AuDySn (P63mc, with k = (1/2, 0, 0), at 1.6 K, by neutron diffraction and magnetometry) by measurement -> magnetic order antiferromagnetic
FeCl2 (R-3m, with ferromagnetic layers stacked antiparallel along c, at low temperature) by measurement -> magnetic order antiferromagnetic
Ga5RhU (P4/mmm, from the magnetic susceptibility) by measurement -> magnetic order none
Cu(NCS)2 (P-1, powder, triclinic chain structure, 1.4 K) by measurement -> magnetic order antiferromagnetic
Ge2HoNi2 (I4/mmm, of the Ho moments, in a spiral pattern, for Ho) by measurement -> magnetic order antiferromagnetic
EuMgSi (Pnma, at 5.5 K, by neutron diffraction, on a powder) by measurement -> magnetic order antiferromagnetic
Nb6Ni16Si7 (Fm-3m, down to 5 K, from the magnetic susceptibility, on a polycrystal) by measurement -> magnetic order none
LaNiC2 (Amm2, down to 0.04 K, from the magnetic penetration depth, on a single crystal) by measurement -> magnetic order none